{"formula": "AcThBiSb", "sg": "R3m", "xc": "r2SCAN+rVV10", "magnetic moment [μB/atom]": 0.00}
{"formula": "Hf5Sn2Te2S10", "sg": "C2/m", "case": "spin-unpolarized", "xc": "r2SCAN+rVV10", "D_calc [g cm⁻³]": 5.70, "cohesive energy [eV/atom]": 5.42}
{"formula": "LiMgBO3", "sg": "P63/m", "xc": "r2SCAN", "energy relative to the most stable decomposition products [meV atom⁻¹]": 9}
{"formula": "Hf2ON2", "sg": "I-42d", "xc": "HSE06", "computed lowest direct bandgap [eV]": 2.96}
{"formula": "Pb2HgF6", "sg": "P-62m", "xc": "HSE06", "computed lowest direct bandgap [eV]": 4.35}
{"formula": "Sr7Ti9P4O16", "sg": "Amm2", "xc": "r2SCAN", "D_calc [g cm⁻³]": 4.66, "energy relative to the most stable decomposition products [meV atom⁻¹]": 27, "cohesive energy [eV/atom]": 6.03, "density of states at the Fermi level [per eV per atom]": 0.27}
{"formula": "PrNi2Bi2", "sg": "P4/nmm", "xc": "r2SCAN", "V/N [Å^3/atom]": 21.8}
{"formula": "CsTbS2", "sg": "R-3m", "xc": "PBE", "V/N [Å^3/atom]": 29.7}
{"formula": "Cu3ZnScTe4", "sg": "P-43m", "xc": "r2SCAN+rVV10", "computed lowest direct bandgap [eV]": 1.48}
{"formula": "InIr2Te4", "sg": "C2/m", "xc": "r2SCAN+rVV10", "D_calc [g cm⁻³]": 8.52, "cohesive energy [eV/atom]": 4.21, "density of states at the Fermi level [per eV per atom]": 0.15}
{"formula": "BaTa2Se4", "sg": "Imm2", "xc": "r2SCAN", "V/N [Å^3/atom]": 25.2}
{"formula": "hexagonal VB2", "case": "uniaxial strain ∥ [11-20]: -0.75%", "xc": "r2SCAN", "density of states within about 0.2 eV of the Fermi energy [states/eV per atom]": 0.380, "average electron speed at the Fermi level [10⁵ m/s]": 5.118, "Drude ħω_p (rms average over x, y and z) [eV]": 6.183, "orientationally averaged ρλ figure of merit [10⁻¹⁶ Ω m²]": 7.189, "total energy per atom referenced to zero strain [meV atom⁻¹]": 0.905, "longitudinal stress in uniaxial tension (+) or compression (−) [GPa]": -5.090}
{"formula": "NaFePO4", "sg": "Cmcm", "xc": "PBE", "computed bandgap energy [eV]": 0.34}
{"formula": "Ti3W3Al2", "sg": "R32", "xc": "r2SCAN", "minimum optical phonon frequency ω_min at the Γ point (imaginary modes negative) [cm-1]": 74.36}
{"formula": "Cd3ZnS4", "sg": "P-4m2", "xc": "PBEsol", "effective mass of electrons [m_e]": 0.13}
{"formula": "NaCoGeO4", "sg": "P-6", "xc": "r2SCAN", "D_calc [g cm⁻³]": 5.57, "cohesive energy [eV/atom]": 4.68}
{"formula": "TlBiSeTe", "sg": "R3m", "case": "Sb substituting for Te, 1 in 7", "xc": "PBE", "computed widest band gap in the vicinity of the Fermi level [eV]": 0.308, "computed HOMO-LUMO gap [eV]": 0.000}
{"formula": "K2S2O7", "sg": "P1", "xc": "r2SCAN", "heat of formation [eV/atom]": -1.79, "measured": "K2S2O7 (C2/c): formation enthalpy = -1986.6 kJ/mol (298 K)"}
{"formula": "TaOI2", "sg": "C2/m", "xc": "r2SCAN+rVV10", "V/N [Å^3/atom]": 26.9, "measured": "volume = 26.61 Å³/atom (293 K, diffraction)"}
{"formula": "LiCdScO3", "sg": "Imm2", "xc": "HSE06", "computed bandgap energy [eV]": 3.86}
{"formula": "KNiP3O9", "sg": "R3", "xc": "PBE", "heat of formation [eV/atom]": -2.00}
{"formula": "TiSn2O4", "sg": "P2_1/c", "xc": "r2SCAN", "magnetic moment [μB/atom]": 0.00}
{"formula": "Cd2MgZnS2Se2", "sg": "Fmm2", "xc": "PBE", "computed bandgap energy [eV]": 1.26}
{"formula": "SrAcNI2", "sg": "C2/m", "xc": "r2SCAN+rVV10", "V/N [Å^3/atom]": 33.6}